DFT results

With HSE06 hybrid DFT, we obtain for ZnNaCsBr₄ (space group #11) a calculated minimum direct band gap of 4.95 eV and a calculated electronic band gap E_g with SOC included of 4.86 eV.
With r²SCAN+rVV10, we obtain for AuInSe2 (space group P-1) a calculated minimum direct band gap of 1.27 eV and a calculated electronic band gap E_g with SOC included of 1.14 eV.
Calculations on Cu2WSe4 (space group I-42m) with HSE06 hybrid DFT yield a calculated minimum direct band gap of 2.17 eV, a calculated electronic band gap E_g with SOC included of 1.92 eV and a calculated smallest same-k valence-to-conduction gap with SOC of 2.14 eV.
With HSE06 hybrid DFT, we obtain for Zn₂SiS₄ (space group #82) a calculated minimum direct band gap of 4.01 eV.
With HSE06 hybrid DFT, we obtain for ZnSrPBr (space group #166) a calculated minimum direct band gap of 1.83 eV and a calculated electronic band gap E_g with SOC included of 1.82 eV.
Calculations on NiAc₂CeO₆ (space group #12) with HSE06 hybrid DFT yield a calculated minimum direct band gap of 3.50 eV and a calculated electronic band gap E_g with SOC included of 3.43 eV.
Calculations on Al₂MnHg₄Te₈ (space group #119) with HSE06 hybrid DFT yield a calculated minimum direct band gap of 1.43 eV.
Calculations on BiCuOSe (space group P4/nmm) (on the r2SCAN structure) with HSE06 with spin-orbit coupling yield a calculated minimum direct band gap of 0.72 eV.
In experiments on AlSb (F-43m), the smallest direct gap is 2.3 eV (zincblende, 0 K, at zone centre). Calculations on AlSb (at the r2SCAN+rVV10 geometry) with HSE06 hybrid DFT yield a calculated minimum direct band gap of 2.32 eV.
With r2SCAN meta-GGA, we obtain for Ti₂ZnBaO₆ (space group #15) a calculated minimum direct band gap of 3.65 eV.
With HSE06 hybrid DFT, we obtain for Cs₂PSe₅ (space group #2) a calculated minimum direct band gap of 2.45 eV and a calculated electronic band gap E_g with SOC included of 2.32 eV.
With HSE06 hybrid DFT, we obtain for Mg₂YSbO₆ (space group #12) a calculated minimum direct band gap of 5.34 eV and a calculated electronic band gap E_g with SOC included of 5.21 eV.
With r²SCAN+U, we obtain for GaFe₄Y₃O₁₂ (space group #122) a calculated minimum direct band gap of 2.60 eV.
With HSE06 hybrid DFT, we obtain for Gd₄Ba₃O₉ (space group #155) a calculated minimum direct band gap of 4.60 eV.
With HSE06 hybrid DFT, we obtain for AuKI₂ (space group #166) a calculated minimum direct band gap of 4.48 eV, a calculated electronic band gap E_g with SOC included of 3.67 eV and a calculated smallest same-k valence-to-conduction gap with SOC of 4.12 eV.
With HSE06 hybrid DFT, we obtain for AlInNi₂O₅ (space group #4) a calculated minimum direct band gap of 3.38 eV and a theoretical density of 5.93 g/cm3.
With HSE06 hybrid DFT, we obtain for Ag₂NaSeCl₈ (space group #10) a calculated minimum direct band gap of 0.49 eV.
Experiment gives Ga2ZnSe4 (defective stannite, I-42m) a band gap of 2.32 eV (single crystal, 298 K, optical absorption). Experiment gives Ga2ZnSe4 (phase not stated) a band gap of 2.2 eV (298 K, approximate; structure uncertain). Calculations on Ga₂ZnSe₄ (space group #111) with HSE06 hybrid DFT yield a calculated minimum direct band gap of 2.18 eV, a calculated electronic band gap E_g with SOC included of 2.04 eV and a calculated smallest same-k valence-to-conduction gap with SOC of 2.04 eV.
With r²SCAN+U, we obtain for FeLiF₃ (space group #36) a calculated minimum direct band gap of 3.49 eV.
Experiment gives V2O5 (Pmmn) a smallest direct gap of 2.3 eV (powder, diffuse reflectance) and a density of 3.32 g/cm³ (293 K). With HSE06 hybrid DFT, we obtain for V₂O₅ (space group #99) a calculated minimum direct band gap of 2.48 eV, a theoretical density of 3.07 g/cm3 and an energy above the convex hull of competing phases of 16 meV atom⁻¹.
With HSE06 hybrid DFT, we obtain for FeCN₄H₇S (space group #2) a calculated minimum direct band gap of 2.99 eV.
Calculations on AmCaLi₆O₆ (space group #163) with r2SCAN meta-GGA yield a calculated minimum direct band gap of 0.87 eV and a calculated electronic band gap E_g with SOC included of 0.50 eV.
In the lab, GeO2 (P42/mnm) shows an optical gap of 5.35 eV (rutile, direct-allowed transition). With SCAN, we obtain for rutile GeO₂ a calculated minimum direct band gap of 2.29 eV.
With HSE06 hybrid DFT, we obtain for Mg₃CuO₄ (space group #65) a calculated minimum direct band gap of 3.10 eV.